DFT results

compound; space group; system; theory; remark; result; experiment
Hf1 O8 Ti2 W1; Imm2; -; SevenNet-l3i5 (machine-learned potential); -; frequency of the lowest Γ-point optical mode (negative values denote imaginary frequencies) -89.47 cm^-1; -
Mo2 Ti1; I4/mmm; -; r2SCAN meta-GGA; -; frequency of the lowest Γ-point optical mode (negative values denote imaginary frequencies) 222.0 cm^-1; -
Pt1 Ru1 Si2 Zr1; I-4m2; -; PET-OMat-S (machine-learned potential); -; frequency of the lowest Γ-point optical mode (negative values denote imaginary frequencies) 87.23 cm^-1; -
NbCoCuAl; P4mm; -; MACE-MPA-0 (machine-learned potential); -; frequency of the lowest Γ-point optical mode (negative values denote imaginary frequencies) 111.2 cm^-1; -
ScInN2; P4/mmm; -2% biaxial strain in the (001) plane; GGA-PBEsol; -; frequency of the lowest Γ-point optical mode (negative values denote imaginary frequencies) 156.9 cm^-1; -
Ca1 Ge1 O3; R-3c; -; GGA-PBEsol; -; "frequency of the lowest Γ-point optical mode (negative values denote imaginary frequencies) 51.92 cm^-1; directionally averaged lattice thermal conductivity κL at 300 K 2.244 W/(m·K); in-plane (⊥ c) lattice thermal conductivity at 300 K 2.250 W/(m·K); lattice thermal conductivity κL along c at 300 K 2.231 W/(m·K); isotropic average of the lattice thermal conductivity tensor at 300 K in the absence of isotopic disorder 2.249 W/(m·K)"; -
Mo1 Te2; -; 2D slab, +1.2% biaxial strain in its plane; DFT-LDA; -; frequency of the lowest Γ-point optical mode (negative values denote imaginary frequencies) 118.9 cm^-1; -
rock-salt LiH; -; +1% biaxial strain in the (001) plane; GGA-PBEsol; -; "frequency of the lowest Γ-point optical mode (negative values denote imaginary frequencies) 589.0 cm^-1; average ε∞ 4.678; mean long-wavelength refractive index 2.163; birefringence Δn (ne − no) -0.025"; unstrained LiH (Fm-3m): electronic permittivity 3.6 (low temperature), refractive index 1.9847 (at 589.2 nm, 298 K, prism refraction)
Al2 As3 B1; I-4m2; -; GGA-PBEsol; -; "frequency of the lowest Γ-point optical mode (negative values denote imaginary frequencies) 79.90 cm^-1; directionally averaged lattice thermal conductivity κL at 300 K 37.99 W/(m·K); in-plane (⊥ c) lattice thermal conductivity at 300 K 44.47 W/(m·K); isotropic average of the lattice thermal conductivity tensor at 300 K in the absence of isotopic disorder 38.36 W/(m·K)"; -
zinc-blende ZnSe; F-43m; +2.4% biaxial strain in the (001) plane, other dimensions held; GGA-PBE; -; frequency of the lowest Γ-point optical mode (negative values denote imaginary frequencies) 195.0 cm^-1; -
C1 Mo2 Si1; P-6m2; -; GGA-PBEsol; -; "frequency of the lowest Γ-point optical mode (negative values denote imaginary frequencies) 190.8 cm^-1; phonon-limited basal-plane resistivity at 300 K 25.78 micro-ohm cm; phonon contribution to the c-axis resistivity at 300 K 15.08 micro-ohm cm; total EPC strength λ 0.330; mean free path le of conduction electrons at 300 K 7.372 nm"; -
cubic BAs; F-43m; +1.2% uniaxial strain along [111]; GGA-PBEsol; -; "frequency of the lowest Γ-point optical mode (negative values denote imaginary frequencies) 676.8 cm^-1; directionally averaged lattice thermal conductivity κL at 300 K 1169 W/(m·K); in-plane (⊥ c) lattice thermal conductivity at 300 K 1173 W/(m·K); lattice thermal conductivity κL along c at 300 K 1160 W/(m·K); isotropic average of the lattice thermal conductivity tensor at 300 K in the absence of isotopic disorder 1338 W/(m·K)"; "unstrained BAs (F-43m): thermal conductivity 1000 W/(m K); unstrained BAs (zincblende, F-43m): thermal conductivity 11.4 W/(cm K), thermal conductivity 1300 W/(m K) (single crystal, 298 K, nearly defect-free)"
C1 O1 V1 W1; R3m; -; GGA-PBEsol; -; frequency of the lowest Γ-point optical mode (negative values denote imaginary frequencies) 186.4 cm^-1; -
C3 Hf2 Ti1; P-3m1; -; PET-MAD-S 1.6 (machine-learned potential); -; frequency of the lowest Γ-point optical mode (negative values denote imaginary frequencies) 107.6 cm^-1; -
B2 RuSi; -; -0.75% uniaxial strain along [110]; GGA-PBEsol; -; frequency of the lowest Γ-point optical mode (negative values denote imaginary frequencies) 222.0 cm^-1; -
O2 Rb1; I4/mmm; -; PET-OMAD-S (machine-learned potential); -; frequency of the lowest Γ-point optical mode (negative values denote imaginary frequencies) 144.3 cm^-1; -
wurtzite CdS; P63mc; at 1 GPa; GGA-PBEsol; -; "frequency of the lowest Γ-point optical mode (negative values denote imaginary frequencies) 39.32 cm^-1; directionally averaged lattice thermal conductivity κL at 300 K 12.46 W/(m·K); in-plane (⊥ c) lattice thermal conductivity at 300 K 12.32 W/(m·K); lattice thermal conductivity κL along c at 300 K 12.75 W/(m·K); isotropic average of the lattice thermal conductivity tensor at 300 K in the absence of isotopic disorder 13.07 W/(m·K)"; "CdS (P63mc) at ambient pressure: thermal conductivity 20 W/(m K) (283 K, handbook value), thermal conductivity 20 W/(m K) (along c, 300 K); CdS (greenockite, P63mc) at ambient pressure: thermal conductivity 14 W/(m K) (in the basal plane)"
anatase-type ZrO2; I41/amd; -; DFT-LDA; -; frequency of the lowest Γ-point optical mode (negative values denote imaginary frequencies) 120.7 cm^-1; -
2H-SiC; P6_3mc; -; GGA-PBEsol; -; "frequency of the lowest Γ-point optical mode (negative values denote imaginary frequencies) 252.1 cm^-1; directionally averaged lattice thermal conductivity κL at 300 K 491.2 W/(m·K); in-plane (⊥ c) lattice thermal conductivity at 300 K 514.4 W/(m·K); lattice thermal conductivity κL along c at 300 K 444.9 W/(m·K); isotropic average of the lattice thermal conductivity tensor at 300 K in the absence of isotopic disorder 556.3 W/(m·K)"; SiC (6H, P63mc): thermal conductivity 4.9 W/(cm K) (300 K), thermal conductivity 4.9 W/(cm K) (single crystal, in the basal plane, 300 K, n-type, N impurity 1e17 per cm3, longitudinal heat flow), thermal conductivity 273 W/(m K) (single crystal, along c, 300 K, semi-insulating)
Ge1 O6 Pb2 Zr1; Amm2; -; SevenNet-l3i5 (machine-learned potential); -; frequency of the lowest Γ-point optical mode (negative values denote imaginary frequencies) 48.20 cm^-1; -
cubic perovskite CsCaCl3; Pm-3m; -; GGA-PBEsol; -; frequency of the lowest Γ-point optical mode (negative values denote imaginary frequencies) 42.45 cm^-1; -
ordered AlAs0.5Sb0.5; P-4m2; +1% biaxial strain in the (001) plane; PET-OMat-S (machine-learned potential); -; frequency of the lowest Γ-point optical mode (negative values denote imaginary frequencies) 78.66 cm^-1; -
Al2 Ga1 In1 P4; R3m; -1% biaxial strain in the (0001) plane; GFN1-xTB (tight binding); -; frequency of the lowest Γ-point optical mode (negative values denote imaginary frequencies) 42.14 cm^-1; -
Y2Ni8GaAl; Cmmm; -; PET-OMat-S (machine-learned potential); -; frequency of the lowest Γ-point optical mode (negative values denote imaginary frequencies) 95.09 cm^-1; -
C1 N2 Ta2 W1; P-6m2; -; PET-MAD-S 1.6 (machine-learned potential); -; frequency of the lowest Γ-point optical mode (negative values denote imaginary frequencies) 107.4 cm^-1; -
hcp Re; P63/mmc; +2.4% biaxial strain in the (0001) plane, other dimensions held; PET-MAD-S 1.6 (machine-learned potential); -; frequency of the lowest Γ-point optical mode (negative values denote imaginary frequencies) 97.28 cm^-1; -
HgZnSSe; P3m1; -; GGA-PBEsol; -; frequency of the lowest Γ-point optical mode (negative values denote imaginary frequencies) 32.14 cm^-1; -
β-Sn; I41/amd; +1.5% biaxial strain in the (001) plane; GGA-PBEsol; -; "frequency of the lowest Γ-point optical mode (negative values denote imaginary frequencies) 40.19 cm^-1; phonon-limited basal-plane resistivity at 300 K 9.204 micro-ohm cm; phonon contribution to the c-axis resistivity at 300 K 13.42 micro-ohm cm; total EPC strength λ 0.790; mean free path le of conduction electrons at 300 K 8.598 nm"; "unstrained Sn (I41/amd): resistivity 13.1 μΩ cm (single crystal, along c, 298 K), electron–phonon coupling constant 0.72 (tunnelling); unstrained Sn (β, I41/amd): resistivity 9.9 μΩ cm (single crystal, in the basal plane, 298 K)"
L12 PtCu3; -; +1.5% biaxial strain in the (111) plane; MEAM (force field); -; frequency of the lowest Γ-point optical mode (negative values denote imaginary frequencies) 97.88 cm^-1; -
tetragonal perovskite BaTiO3; -; +1.5% biaxial strain in the (001) plane, other dimensions held; rigid-ion Morse (force field); doubtful; frequency of the lowest Γ-point optical mode (negative values denote imaginary frequencies) 182.5 cm^-1; -
ordered Ga0.5Al0.5N; Pmc2_1; -; GGA-PBEsol; -; "frequency of the lowest Γ-point optical mode (negative values denote imaginary frequencies) 140.1 cm^-1; directionally averaged lattice thermal conductivity κL at 300 K 121.1 W/(m·K); isotropic average of the lattice thermal conductivity tensor at 300 K in the absence of isotopic disorder 127.5 W/(m·K)"; -
Au2 Pd1 Sn1; P-6m2; -; MACE-MPA-0 (machine-learned potential); -; frequency of the lowest Γ-point optical mode (negative values denote imaginary frequencies) 67.57 cm^-1; -